Calculated properties

When Hg4TeSe2S in I-42m is calculated with r2SCAN+rVV10, the volume is 29.4 Å³ per atom.
When HfTiV₄ in F4̄3m, cubic is calculated with r2SCAN, the volume is 16.1 Å³ per atom.
We ran PBEsol on RuNi₃Ge₂Si₂ in Amm2, orthorhombic and found that its volume is 12.5 Å³ per atom.
We ran HSE06 on 9R-barium metasilicate and found that its volume is 11.8 Å³ per atom.
We ran r2SCAN on Fe₆WO₁₂ in R3̄, rhombohedral and found that its volume is 10.2 Å³ per atom.
We ran r2SCAN on Ca4InO5 in I4/m and found that its volume is 14.0 Å³ per atom.
When Zr₃S₃Se₂Te in P3m1, trigonal (biaxial ε_∥ = -1.6%, (0001) plane) is calculated with rVV10, the volume is 24.7 Å³ per atom.
When Ca₂Ag₁₇ in R3̄m, rhombohedral is calculated with r2SCAN, the volume is 19.5 Å³ per atom.
When HfTiMn₂Ir₂Al₂ in P4̄m2, tetragonal is calculated with r2SCAN, the volume is 15.1 Å³ per atom.
We ran LDA on ScGaSb₂Te₆ in R3m, rhombohedral and found that its volume is 29.1 Å³ per atom.
We ran r2SCAN+rVV10 on Mn₂CoS₂O₄ in Cm, monoclinic and found that its volume is 12.9 Å³ per atom.
When W2Rh in Fd-3m is calculated with PBEsol, the volume is 15.9 Å³ per atom.
We ran r2SCAN on Ge₂SiN₄ in Fd3̄m, cubic (biaxial ε_∥ = +3%, (111) plane) and found that its volume is 9.8 Å³ per atom.
When Sn2BrCl3 in C2/m is calculated with r2SCAN+rVV10, the volume is 31.4 Å³ per atom.
When Na4TcO5 in P-1 is calculated with r2SCAN, the volume is 11.7 Å³ per atom.
We ran r2SCAN+rVV10+SOC on AsSb₃Se₃Te₃ in Pm, monoclinic and found that its volume is 29.4 Å³ per atom.
We ran r2SCAN on Hf₂TaC₃ in C2/m, monoclinic and found that its volume is 12.0 Å³ per atom.
We ran PBEsol on LaLi4In in Cmmm and found that its volume is 21.8 Å³ per atom.
When BaRuPF in P4/nmm, tetragonal ([100] axis strained uniaxially by +2%) is calculated with r2SCAN, the volume is 19.6 Å³ per atom.
When ZrRuRhGa in F4̄3m, cubic is calculated with r2SCAN, the volume is 15.4 Å³ per atom.
We ran r2SCAN+U on Na3NiCo3O8 in R-3m and found that its volume is 9.8 Å³ per atom.
When Fe₃₁Pd₃₂Si in I4/mmm, tetragonal is calculated with r2SCAN, the volume is 13.7 Å³ per atom.
When Sc6TaO12 in R-3 is calculated with r2SCAN, the volume is 11.4 Å³ per atom.
When Ag₃BiS₂Se₂ in P1, triclinic is calculated with PET-MAD-S 1.6 (machine-learned potential), the volume is 26.7 Å³ per atom.
When MgTi₂FeIr₂Ga₂ in P4̄m2, tetragonal is calculated with r2SCAN, the volume is 14.4 Å³ per atom.
We ran r2SCAN+U on LiCo₅F₁₂ in Cmmm, orthorhombic and found that its volume is 11.3 Å³ per atom.
When VAs₂ (vanadium diarsenide) in C2/m, monoclinic is calculated with r2SCAN, the volume is 16.0 Å³ per atom.
When Y₃C in C2/m, monoclinic is calculated with rev-vdW-DF2, the volume is 24.9 Å³ per atom.
When AlPS2Se2 in P1 is calculated with r2SCAN, the volume is 24.9 Å³ per atom.
When alpha-niobium dioxide (biaxial ε_∥ = -1%, (001) plane) is calculated with r2SCAN, the volume is 11.6 Å³ per atom. As measured, unstrained NbO2 (I41/a) has a volume of 11.59 Å³/atom (diffraction).
When BaTa₂Se₂S₄ in Cm, monoclinic is calculated with PBEsol, the volume is 27.1 Å³ per atom.
We ran r2SCAN+U on CaFe₃F₉ in P2₁/m, monoclinic and found that its volume is 12.8 Å³ per atom.